Within HSE06, sodium thallium cerium sulfide (Na4TlCe3S8) [R-3m] is found to have a theoretical bandgap of 0.00 eV.
Mg on Si's site next to a vacancy of Si in 4H-SiC [P63mc] was studied in HSE06 (remark: Mg_Si–v_Si can rearrange into a lower defect; shallow levels aren't counted), where its most positive stable net charge equals 1 e.
Within r2SCAN+rVV10, RbInNpCl6 [P42nm] is found to have an E above hull of 151 meV per atom, a cohesive energy of the solid of 3.77 eV per atom, a density ρ of 3.32 g/cm3 and a formation energy with SOC of -1.953 eV per atom.
Within r2SCAN, GaAsO4 [C2221] (at 300 K) is found to have a median v_g of heat-carrying phonons of 2.5 km s⁻¹.
B1 Ba2 Cl17 Zr6 [I4/m] was studied in r2SCAN+rVV10, where its ab-plane hole mass equals 36 m0 and its effective mass of holes in the c direction equals 0.90 m0.
hafnium zirconate [Cmmm] (at 3 GPa) was studied in PET-OMAD-S (machine-learned potential), where its Tr(κ_L)/3 at room temperature equals 17.45 W/(m·K) and its direction-averaged lattice contribution to the thermal conductivity at room temperature with every element isotopically pure equals 17.60 W/(m·K).
Within HSE06, strontium cadmium oxide (SrCdO2) [Pnma] is found to have a theoretical bandgap of 2.02 eV.
Within r2SCAN, strontium zinc arsenide (SrZn2As2) [I4/mmm] is found to have an electron band mass of 0.26 m0.
The (110) surface of niobium platinum silicide (NbPtSi) [Pnma] (4.9 Å film) was studied in PBEsol, where its workfunction equals 4.77 eV.
silver beryllium fluoride (Ag4BeF6) [Cc] was studied in r2SCAN, where its 4d orbital population per Ag atom (occupied states) equals 9.9, its centre of gravity of the occupied Ag 4d states with respect to the top of the valence band equals -1.45 eV, its 2p orbital population per F atom (occupied states) equals 5.7 and its centre of gravity of the occupied F 2p states with respect to the top of the valence band equals -4.12 eV.
Zn2C3 [C2/m] was studied in revTPSS (remark: doubtful: it includes the strain energy of another functional's geometry), where its formation energy per atom equals 0.61 eV per atom.
magnesium zinc oxide (Mg2ZnO3) [Cmc2_1] (at 300 K) was studied in r2SCAN, where its lattice thermal conductivity along the a axis within a single 100 nm grain equals 11 W/(m·K), its κ_L along b in a single 100 nm grain equals 12 W/(m·K) and its lattice thermal conductivity along the c axis within a single 100 nm grain equals 20 W/(m·K).
Co1 O8 Rb1 Se2 [P-1] was studied in r2SCAN+U, where its net magnetization equals 0.33 Bohr magnetons per atom.
barium tetrafluoroborate [Fddd] was studied in r2SCAN, where its V/N equals 14.1 Å³/atom. As measured, Ba(BF4)2 (C2/m) has a volume of 12.61 Å³/atom (200 K, diffraction).
Within r2SCAN+rVV10, Br1 Ge1 Te1 [C2/m] is found to have a V/N of 31.4 Å³/atom.
calcium lanthanum aluminum oxide (CaLaAlO4) [I4mm] (at 600 K) was studied in r2SCAN, where its cubic anharmonicity of the forces at classical thermal amplitudes as a percentage of the harmonic term equals 15, its four-phonon percentage of the total scattering rate of heat-carrying phonons equals 19 and its wave-like tunneling share of κ_L in percent equals 21.
Within r2SCAN, Br1 Ca4 Cl1 H6 [C2/m] (+1.5% biaxial strain in the (010) plane, other dimensions held) is found to have a static dielectric constant κ of 14.6.
Within r2SCAN, Sc2MgZn5 [Amm2] is found to have a formation energy per atom of -0.28 eV per atom.
Cu1 Fe3 Sb4 Te4 [Pm] was studied in AM05 (remark: not the ground state), where its net magnetization equals 0.71 Bohr magnetons per atom.
copper tin oxide (Cu3Sn4O12) [Im-3] was studied in r2SCAN, where its normalized volume derivative of the magnetic moment, (V/M)(dM/dV) equals 0.04 and its incompressibility K equals 204 GPa.
Within r2SCAN, PdAu2 [C2/m] is found to have a D(E_F) with spin-orbit interaction of 0.33 per eV per atom.
strontium copper oxide (SrCu3O4) [Cmmm] was studied in PBEsol, where its V/N equals 13.1 Å³/atom.
Within r2SCAN, aluminum orthophosphate [Pm] is found to have a V/N of 13.8 Å³/atom. When AlPO4 (P3121) is measured, the volume is 12.89 Å³/atom (diffraction).
Within r2SCAN, SrMg11 intermetallic [I4_1/amd] is found to have a resistivity–mean free path product along the worst axis of 32.2 ×10⁻¹⁶ Ω m².